crystal	symmetry	system	method	theoretical bandgap [eV]	observed
NaAlSiO4	P213	-	hybrid DFT (HSE06)	6.31	-
C28H32ZnO9	C2	on the lattice of C28H32CdO9	HSE06+D3	3.78	-
Ti8ZnSb2	C2/m	-	hybrid DFT (HSE06)	0.00	-
BaBiSb	P21/m	-	DFT (r2SCAN)	0.00	-
Bi2Fe4O9	Pbam	-	r2SCANh	3.02	band gap 2.1 eV (approximate value)
Li4CrMoO6	C2	-	hybrid DFT (HSE06)	2.03	-
Ba3Ta2Se9	P21/c	-	hybrid DFT (HSE06)	1.91	band gap 1.6 eV (monoclinic Ba3TM2Se9 type, powder, 298 K, UV-vis diffuse reflectance)
SnZnSe2	-	sheet, +2.4% biaxial strain in its plane	PBEsol+D3(BJ)	1.02	-
hcp iridium	-	+3.6% biaxial strain in the (11-20) plane	DFT (r2SCAN)	0.00	unstrained Ir (Fm-3m): band gap 0 eV (a metal, no gap)
RbLiGa2H8	R-3	-	hybrid DFT (HSE06)	6.19	-
Zn3In	P6_3/mmc	-	r2SCAN+rVV10	0.00	-
VCuPd2	F222	-	DFT (r2SCAN)	0.00	-